First-principles data

HfFe₄Ge₆ (I4̄2m, tetragonal) by r2SCAN meta-GGA -> lattice parameter a 6.071 Å, unit-cell parameter c 8.654 Å
UFe6Ge6 (P6/mmm), Si substituting for Ge (site 3 of 3), 5.56% Si by DFT (PBEsol) -> lattice parameter a 4.999 Å, unit-cell parameter c 8.004 Å, average distance from the dopant site to its 8 nearest neighbors 2.577 Å, relative change in volume per atom -0.416 %
AgAsSe₂ (R3̄m, rhombohedral) by LAK -> lattice parameter a 3.965 Å, unit-cell parameter c 20.364 Å; vs measured: a = 3.915, c = 20.376 Å (diffraction)
MgCu2-type NdPt₂ by r2SCAN meta-GGA -> lattice parameter a 7.754 Å; vs measured: a = 7.694 Å (diffraction)
CaReF₆ (R3̄, rhombohedral), -1.6% uniaxial strain along [0001] by DFT (PBEsol) (remark: doubtful: the cell may not be fully relaxed) -> lattice parameter a 5.818 Å, theoretical density 4.026 g/cm^3, avg. transverse strain ε_T 1.709 %
Al₂BAs₃ (Imm2, orthorhombic) by r2SCAN meta-GGA -> lattice parameter a 3.770 Å, cell length b 11.43 Å, unit-cell parameter c 5.464 Å
Mg2Mo3O8 (P63mc), Cu substituting for Mg (6-fold site), 1 in 4 by r2SCAN meta-GGA (remark: doubtful: a label or description may not fit the structure that was computed) -> lattice parameter a 5.752 Å, unit-cell parameter c 10.41 Å, average distance from the dopant site to its 6 nearest neighbors 2.183 Å, relative change in volume per atom 0.692 %
Au2ZnGa2 (P63/mmc), Cu substituting for Au, 1 in 12 by r2SCAN meta-GGA -> lattice parameter a 4.029 Å, unit-cell parameter c 13.05 Å, average distance from the dopant site to its 8 nearest neighbors 2.549 Å, relative change in volume per atom -1.308 %
InGa2Sn (Fm-3m) by r2SCAN meta-GGA -> lattice parameter a 7.141 Å, theoretical density 6.803 g/cm^3, mean nearest-neighbour distance 3.092 Å
CoGe₂ (Cmce, orthorhombic), +1.5% biaxial strain in the (100) plane by r2SCAN meta-GGA -> lattice parameter a 10.68 Å, cell length b 5.687 Å, unit-cell parameter c 5.690 Å, theoretical density 7.851 g/cm^3, mean nearest-neighbour distance 2.464 Å, smallest first-neighbour distance of cobalt 2.455 Å; vs measured: unstrained CoGe2 (face-centered orthorhombic): density = 7.5 g/cm³
CoP₂ (P2₁/c, monoclinic) by HSEsol -> lattice parameter a 5.458 Å, cell length b 5.467 Å, unit-cell parameter c 5.519 Å, lattice angle β 115.60 degrees; vs measured: a = 5.55, b = 5.54, c = 5.61 Å (powder, on the paper's own axes)
Ba₄GeP (P4/mmm, tetragonal), arsenic atom occupying a phosphorus lattice site, 1 in 4 by DFT (PBEsol) -> lattice parameter a 5.472 Å, unit-cell parameter c 7.721 Å, average distance from the dopant site to its 8 nearest neighbors 3.362 Å, relative change in volume per atom 0.903 %
Mg6Y2Zr (P6/mmm) by r2SCAN meta-GGA -> lattice parameter a 8.891 Å, unit-cell parameter c 3.257 Å, theoretical density 3.089 g/cm^3, mean nearest-neighbour distance 3.013 Å, separation of the closest pair of atoms 2.891 Å
titanite-type CaSi2O5 (C2/c) by SCAN -> lattice parameter a 6.339 Å, cell length b 8.380 Å, unit-cell parameter c 6.545 Å, lattice angle β 113.29 degrees; vs measured: a = 6.342 Å (single crystal, single-crystal X-ray diffraction at room pressure, on the paper's own axes)
Ga7AlTe3Se5 (P3m1), -0.75% biaxial strain in the (0001) plane by r²SCAN+D3(BJ) -> lattice parameter a 3.848 Å, unit-cell parameter c 32.97 Å, theoretical density 5.076 g/cm^3, mean nearest-neighbour distance 2.482 Å, smallest first-neighbour distance of tellurium 2.602 Å, first-shell Te bond distance (max.) 2.605 Å
Sc₅Ni₂Sn (Fmmm, orthorhombic), palladium atom occupying a nickel lattice site, 1 in 8 by r2SCAN meta-GGA -> lattice parameter a 10.10 Å, cell length b 10.34 Å, unit-cell parameter c 12.38 Å, average distance from the dopant site to its 9 nearest neighbors 2.801 Å, relative change in volume per atom 0.782 %